Simulation summary

| compound | symmetry | case | measured | functional | remark | result |
|---|---|---|---|---|---|---|
| Sr2MnHfS5 | Cmc21 | at 300 K | - | DFT (r2SCAN) | - | frequency below which heat is carried in 100 nm grains (50%) 51 cm-1; frequency below which heat is carried in 100 nm grains (90%) 145 cm-1 |
| Ba8CaMg2 | Immm | - | - | DFT (r2SCAN) | - | formation energy 0.03 eV per atom |
| tetragonal CoNiIr₂ intermetallic | I4̄m2, tetragonal | - | - | DFT (r2SCAN) | - | largest atomic moment 1.89 μB; magnetisation 0.00 T; size of the spin polarisation at Fermi level 0.00 %; lead of parallel spins over the best other order -65 meV per magnetic atom |
| scandium substitution for tungsten at the WSi₂(110)/Si(001) interface | - | 1.12×10¹⁴ per cm² | - | DFT (r2SCAN) | another sort of site lies lower; a lone dopant may differ; an idealized interface; this method failed its lab check | segregation energy (from the interior of WSi2) -0.78 eV; shift of the electron barrier (doped less clean) 0.02 eV |
| trigonal HfZr₂Mn₉ intermetallic | P3m1, trigonal | - | - | DFT (r2SCAN) | - | states at the Fermi level 0.71 per eV per atom |
| trigonal hafnium nitride (Hf₂N) | P3̄m1, trigonal | - | - | WC | doubtful: it includes the strain energy of another functional's geometry | formation energy -1.32 eV per atom |
| tetragonal GdBi₂O₄Br | P4/mmm, tetragonal | - | - | DFT (r2SCAN) | - | net magnetic moment 0.00 μB per atom |
| M'-YTaO₄ | - | - | band gap = 5.1 eV (powder, absorption edge and luminescence excitation) | r2SCAN, corrected for spin-orbit coupling | - | calculated band gap 4.56 eV |